Calculated properties

[r2SCAN] monoclinic NbInEu2O6 in P21/c: Eu-site Vzz = -10.3 ×10²¹ V/m², asymmetry parameter of the electric field gradient at Eu = 0.14, magnitude of e²qQ/h at the Eu site = 225 MHz, Eu NQR frequency ν_NQR (highest line) = 67.3 MHz, In-site Vzz = -1.23 ×10²¹ V/m², asymmetry parameter of the electric field gradient at In = 1
[r2SCAN] orthorhombic CuLuSrSe2S in Cmcm: 5d-projected electron count per Lu site in the occupied bands = 2.0, 4f-projected electron count per Lu site in the occupied bands = 14, normalized first moment of the occupied Lu 4f projected density of states about the VBM = -4.81 eV, 3d-projected electron count per Cu site in the occupied bands = 9.7, normalized first moment of the occupied Cu 3d projected density of states about the VBM = -1.97 eV, 4p-projected electron count per Se site in the occupied bands = 5.0
[HSE06] tetragonal Sn8RhRu3 in P422: density of states N(E) averaged over approximately EF ± 0.4 eV = 0.397 states/eV per atom, Γ-point frequency of the computational cell's topmost phonon branch = 243.1 cm⁻¹, mixing energy relative to RuSn2 and RhSn2 in the I4/mcm structure = -3.024 meV atom⁻¹
[r2SCAN] tetragonal In2CuRh4Ni in P4/mmm: Ni-site Vzz = 1.68 ×10²¹ V/m², asymmetry parameter of the electric field gradient at Ni = 0.00, magnitude of e²qQ/h at the Ni site = 6.60 MHz, Ni NQR frequency ν_NQR (highest line) = 3.30 MHz, Rh-site Vzz = 1.91 ×10²¹ V/m², asymmetry parameter of the electric field gradient at Rh = 0.84
[r2SCAN] orthorhombic Zn5Rh6Ti in Cmmm: partial DOS of Ti 3d states at EF per eV and Ti atom = 0.27, partial DOS of Rh 4d states at EF per eV and Rh atom = 0.47, partial DOS of Zn 3d states at EF per eV and Zn atom = 0.015
[r2SCAN] orthorhombic Ni2LaAsN in Cmcm, neutral vacancy on the As sublattice (V_As), As-rich: defect formation energy = 3.11 eV
[r2SCAN] monoclinic Al5Ga5Ag2 in C2/m: partial DOS of Ag 4d states at EF per eV and Ag atom = 0.074, partial DOS of Ga 4s states at EF per eV and Ga atom = 0.11, partial DOS of Ga 4p states at EF per eV and Ga atom = 0.28, partial DOS of Al 3p states at EF per eV and Al atom = 0.22
[r²SCAN with HSE06 band edges] orthorhombic GaKH4 in Pnma, Sr-for-K substitution (Sr_K), in equilibrium with the host's decomposition products: charge-state +1 formation energy (EF at the VB maximum) = -3.26 eV, charge-state 0 formation energy (EF at the VB maximum) = 1.98 eV, charge-state -1 formation energy (EF at the VB maximum) = 6.58 eV, charge-state -2 formation energy (EF at the VB maximum) = 12.90 eV, charge-state -3 formation energy (EF at the VB maximum) = 18.50 eV
[r²SCAN+U+rVV10] tetragonal Cu3RbO4 in P4/mmm: modulus of rigidity = 29 GPa, elastic modulus = 76 GPa
[r2SCAN] cubic C in Fd-3m, diffusion of interstitial Sn, diamond-cubic, +2 charge state (remark: r2SCAN's barrier changed by -0.55 eV from the smaller supercell to the larger, so it may not be converged in the cell's size; In r2SCAN a form with the displaced host atom further from the guest, or the host further rearranged, lies up to 0.5 eV below the lowest compact form): 3D migration energy barrier Em = 4.26 eV
[r2SCAN] tetragonal Al3GaAg4Sr2 in P-4m2: Sr-site Vzz = 1.51 ×10²¹ V/m², asymmetry parameter of the electric field gradient at Sr = 0.38, magnitude of e²qQ/h at the Sr site = 11.1 MHz, Sr NQR frequency ν_NQR (highest line) = 1.83 MHz, Ga-site Vzz = -3.05 ×10²¹ V/m², asymmetry parameter of the electric field gradient at Ga = 0.00
[OFR2] tetragonal Pb2PtLaSi in I4mm, [110] axis strained uniaxially by -2.4%: density of states N(E) averaged over approximately EF ± 0.2 eV = 0.324 states/eV per atom
[r²SCAN+rVV10] Cs2CuNbS4 in Fddd: 5p-projected electron count per Cs site in the occupied bands = 6.0, normalized first moment of the occupied Cs 5p projected density of states about the VBM = -8.19 eV, 3d-projected electron count per Cu site in the occupied bands = 9.6, normalized first moment of the occupied Cu 3d projected density of states about the VBM = -2.03 eV, 4d-projected electron count per Nb site in the occupied bands = 4.0, 3p-projected electron count per S site in the occupied bands = 4.8
[r²SCAN+D3(BJ)] beta-SeO2: V/N = 14.2 Å³/atom [measured: SeO2 (P42/mbc): volume = 14.65 Å³/atom (173 K, diffraction)]
[r²SCAN+U] triclinic NiCu2AgCl6 in P-1: 3p-projected electron count per Cl site in the occupied bands = 5.6, Cl 3p-band center vs. EF (occupied states) = -3.07 eV
[r2SCAN] (011)-oriented monoclinic KPO3NH3 surface in P21/c, terminated by O over OH: γ_surf = 0.31 J/m²